Calculated properties

| Formula | Symmetry | Case | Method | Bulk elastic modulus [GPa] | experiment |
|---|---|---|---|---|---|
| Fe2Be | I4/mmm | - | r²SCAN | 154 | - |
| Hf3Zr3TiN8 | R-3m | - | r²SCAN | 252 | - |
| Lu5Pb3 | #193 | - | r²SCAN | 69 | - |
| C10H18N2O7Zn | #2 | - | r²SCAN+rVV10 | 25 | - |
| AgAuIn2O4 | P-6m2 | - | r²SCAN | 133 | - |
| ordered Hf0.5Zr0.5Zn2 | #71 | - | r²SCAN | 119 | - |
| GdAl3(BO3)4 | #155 | - | r²SCAN | 204 | - |
| Pb2CdSnSe2S2 | #10 | 2 + 2 superlattice | MACE-MPA-0 (machine-learned potential) | 49 | - |
| WCoNi2 | #139 | - | r²SCAN | 283 | - |
| Tb3SiBr3 | #214 | - | r²SCAN+rVV10 | 44 | - |
| Ca2Rh6GaSnGe2 | #187 | - | SevenNet-0 (machine-learned potential) | 135 | - |
| Zr2CoPt | #26 | - | r²SCAN | 151 | - |
| NbIrSn | F-43m | - | r²SCAN | 187 | - |
| Sc5MgCu4 | #123 | - | r²SCAN | 78 | - |
| Sc6Sn2O | Fm-3m | - | SevenNet-0 (machine-learned potential) | 79 | - |
| Nb2CuSi2 | #71 | - | r²SCAN | 198 | - |
| WCoP | #62 | - | r²SCAN+rVV10 | 298 | - |
| Fe3H | #139 | - | r²SCAN | 175 | - |
| MgSc2Te4 | #166 | - | PET-MAD-S 1.6+D3(BJ) (machine-learned potential) | 32 | - |
| Tl2AlF6 | #12 | - | PBEsol | 46 | - |
| ZrSiS | #129 | - | revPBE+D3 | 145 | bulk modulus 141 GPa (tetragonal PbFCl-type, high-pressure synchrotron XRD) |
| ordered TiIn0.5Al0.5 | #123 | - | r²SCAN | 108 | - |
| Mg6IrIn2 | #189 | - | r²SCAN | 54 | - |
| ZrVS3Se | #6 | - | r²SCAN+rVV10 | 36 | - |
| VPtSi | Pnma | - | r²SCAN | 183 | - |
| Mg5Pt6Cu | #71 | - | r²SCAN | 148 | - |
| MgIrZn2 | #139 | - | MACE-MPA-0 (machine-learned potential) | 117 | - |
| Mg3Ir2PdIn3 | P-62m | - | r²SCAN | 110 | - |
| CuMnO2 | #12 | - | r²SCAN+U | 127 | bulk modulus 116 GPa (monoclinic distorted delafossite, powder, synchrotron XRD in diamond anvil cell) |
| ordered In0.25Al0.75N | #8 | - | r²SCAN | 189 | - |
| Sr3MgAl | #63 | - | r²SCAN | 20 | - |
| Sc6Co7Al16 | #225 | - | r²SCAN | 131 | - |